Simulation summary

GFN1-xTB (tight binding) run on Ru7 Ta1 (Fm-3m, #225) (remark: without LO-TO splitting) finished: top zone-centre optical mode = 203 1/cm
BEEF-vdW run on LiAuMoO4 (I-4) (remark: without LO-TO splitting) finished: top zone-centre optical mode = 833 1/cm
r²SCAN run on Cd1 S2 Se2 Zn3 (P3m1, #156) (remark: without LO-TO splitting) finished: top zone-centre optical mode = 334 1/cm
r²SCAN run on Rb2CuCl4·2H2O (P42/mnm, #136) (remark: has imaginary modes; without LO-TO splitting) finished: top zone-centre optical mode = 3414 1/cm
r2SCAN+D4 run on Mg1 S1 Se1 Zn1 (P-4m2, #115), under biaxial strain of +3% in the (001) plane (remark: without LO-TO splitting) finished: top zone-centre optical mode = 367 1/cm
r2SCANh run on Al1 Li1 O4 Ti1 (Pnma, #62) (remark: without LO-TO splitting) finished: top zone-centre optical mode = 849 1/cm
rigid-ion Morse (force field) run on Ba1 Mg1 O2 (P4/nmm, #129) (remark: without LO-TO splitting) finished: top zone-centre optical mode = 614 1/cm
PET-OMat-S (machine-learned potential) run on As2 Ca1 Pd2 Sm1 (P-3m1, #164) (remark: without LO-TO splitting) finished: top zone-centre optical mode = 222 1/cm
PBEsol run on Ag1 In2 Na1 Se4 (I-42m, #121) (remark: without LO-TO splitting) finished: top zone-centre optical mode = 216 1/cm
HISS run on Ga1 O3 Sc1 (R-3c, #167) (remark: without LO-TO splitting) finished: top zone-centre optical mode = 752 1/cm
r2SCAN+rVV10 run on La4 N2 Se2 Te1 (C2/m, #12) (remark: without LO-TO splitting) finished: top zone-centre optical mode = 554 1/cm
PET-OMAD-S (machine-learned potential) run on Ag1 Au2 Cu1 (Pmm2, #25) (remark: without LO-TO splitting) finished: top zone-centre optical mode = 183 1/cm
PBEsol run on ordered Hg0.4Cd0.6S (R3m, #160), cell parameters taken from Hg2Zn3S5 (remark: without LO-TO splitting) finished: top zone-centre optical mode = 365 1/cm
PBEsol run on hexagonal Gd2O3 (P-3m1) (remark: without LO-TO splitting) finished: top zone-centre optical mode = 471 1/cm; vs lab value: Gd2O3 (Ia-3): highest zone-centre phonon 569 cm⁻¹ (powder, Raman)
N12 run on As2 Nb3 P2 Ta1 (Cm, #8) (remark: without LO-TO splitting) finished: top zone-centre optical mode = 423 1/cm
HSE06 run on Al2 Ga3 P2 Sb3 (R3m, #160), under biaxial strain of +1% in the (0001) plane (remark: without LO-TO splitting) finished: top zone-centre optical mode = 387 1/cm
PET-OMat-S (machine-learned potential) run on Al3 Rh1 Ti2 (P3m1, #156) (remark: without LO-TO splitting) finished: top zone-centre optical mode = 321 1/cm
r2SCAN+rVV10 run on C18H6Ca3O12 (R-3, #148) (remark: without LO-TO splitting) finished: top zone-centre optical mode = 3173 1/cm
MACE-MPA-0 (machine-learned potential) run on Ag1 Ba1 Ga2 In1 (Imm2, #44) (remark: without LO-TO splitting) finished: top zone-centre optical mode = 142 1/cm
SG4 run on Hg2 S4 Si1 (I-42m, #121) (remark: without LO-TO splitting) finished: top zone-centre optical mode = 519 1/cm
r2SCAN+U run on mullite-type NdMn2O5 (remark: without LO-TO splitting) finished: top zone-centre optical mode = 687 1/cm
PBEsol run on Ge7 Pb1 Sn4 (P3m1, #156) (remark: without LO-TO splitting) finished: top zone-centre optical mode = 250 1/cm
PBEsol run on F1 N3 Sr1 (P21/m, #11) (remark: without LO-TO splitting) finished: top zone-centre optical mode = 2170 1/cm
PBEsol run on Al1 Ga3 In2 Sb6 (P1, #1) (remark: without LO-TO splitting) finished: top zone-centre optical mode = 306 1/cm
HSE06 run on Bi1 In1 Mg1 (F-43m, #216), under an applied pressure of 3 GPa (remark: without LO-TO splitting) finished: top zone-centre optical mode = 157 1/cm
PBEsol run on LaNiO4 (P-1), +1% uniaxial strain along [001] (remark: without LO-TO splitting) finished: top zone-centre optical mode = 894 1/cm
r²SCAN run on C1 Ge1 Mn3 (I4/mcm, #140) (remark: without LO-TO splitting) finished: top zone-centre optical mode = 668 1/cm
HSE06 run on KRb3Sr4Bi4 (I4mm), +1.2% biaxial strain in the (001) plane (remark: without LO-TO splitting) finished: top zone-centre optical mode = 142 1/cm
r²SCAN run on As1 Ga2 N1 (P-4m2, #115), under +1.5% shear between [110] and [001] (remark: without LO-TO splitting) finished: top zone-centre optical mode = 520 1/cm
PBEsol run on LiInO2 (R3m) (remark: without LO-TO splitting) finished: top zone-centre optical mode = 493 1/cm
r²SCAN run on lanthanum aluminum germanide (P-6m2, #187) (remark: without LO-TO splitting) finished: top zone-centre optical mode = 353 1/cm; vs lab value: LaAlGe (body-centred tetragonal, I41md): highest zone-centre phonon 353 cm⁻¹ (single crystal, 300 K, polarised Raman)
HSE06 run on Cs2GeCl4Br2 (I4/mmm) (remark: without LO-TO splitting) finished: top zone-centre optical mode = 297 1/cm